Simulation summary

| crystal | space group | theory | bulk modulus [GPa] | experimental value |
|---|---|---|---|---|
| K4CdAsP | R3m | DFT-LDA | 20 | - |
| HfNi6Sb | P4/mmm | PET-OMat-S (machine-learned potential) | 172 | - |
| SrCu4Sn2 | I4/mcm | r2SCAN meta-GGA | 84 | - |
| NaBS2 (sodium metathioborate) | R-3c | r2SCAN+rVV10 | 25 | - |
| Ca5P8 | C2/m | r2SCAN+rVV10 | 59 | - |
| La4Ir2Zn | Cm | r2SCAN meta-GGA | 48 | - |
| MgTiIrGa | F-43m | r2SCAN meta-GGA | 147 | - |
| LiPd6Pb | Fm-3m | r2SCAN meta-GGA | 139 | - |
| La2TaN3O | Immm | DFT (PBEsol) | 191 | - |
| Ca3MgSc3Te8 | R-3m | r2SCAN+rVV10 | 47 | - |
| Sc3PtAuIn3 | P-6 | r2SCAN meta-GGA | 94 | - |
| SrPd3O6 | Cmmm | r2SCAN meta-GGA | 178 | - |
| YNiIn | P-62m | r2SCAN meta-GGA | 93 | - |
| CsRbPdH4 | I-4m2 | SevenNet-l3i5 (machine-learned potential) | 11 | - |
| Ca2CuAg | Amm2 | r2SCAN meta-GGA | 39 | - |
| Y3Rh7As4 | C2/m | r2SCAN meta-GGA | 163 | - |
| ScHfRu | Amm2 | r2SCAN meta-GGA | 122 | - |
| TiSn4S6 | Cc | r2SCAN+rVV10 | 16 | - |
| ScGaS3 | Pnma | r2SCAN meta-GGA | 37 | - |
| Sn3PSe2 | I4/mmm | r2SCAN+rVV10 | 57 | - |
| Ta4AlC3 | P63/mmc | r2SCAN meta-GGA | 248 | bulk modulus = 261 GPa (powder, anvil cell compression) |
| Mn3Ge2Sb8 | R-3 | r2SCAN meta-GGA | 49 | - |
| thiospinel Ni2CoS4 | Fd-3m | r2SCAN meta-GGA | 88 | - |
| MnRhIr3 | Cm | r2SCAN meta-GGA | 279 | - |
| PdPt2Bi4 | C2/m | r2SCAN+rVV10 | 80 | - |
| Pd8Au3 | C2/m | MACE-MPA-0 (machine-learned potential) | 145 | - |
| Cd2AlPO2 | Cmc2_1 | DFT (PBEsol) | 92 | - |
| MnHPO3 | P2_1/c | r2SCAN+U | 60 | - |
| NH4CaCl3 | Pmc2_1 | r2SCAN meta-GGA | 28 | - |
| IrPd3In4 | P4/mmm | r2SCAN meta-GGA | 148 | - |
| MgHgZnS3 | Cm | DFT (PBEsol) | 64 | - |
| Sc2FeCo2 | Immm | r2SCAN meta-GGA | 115 | - |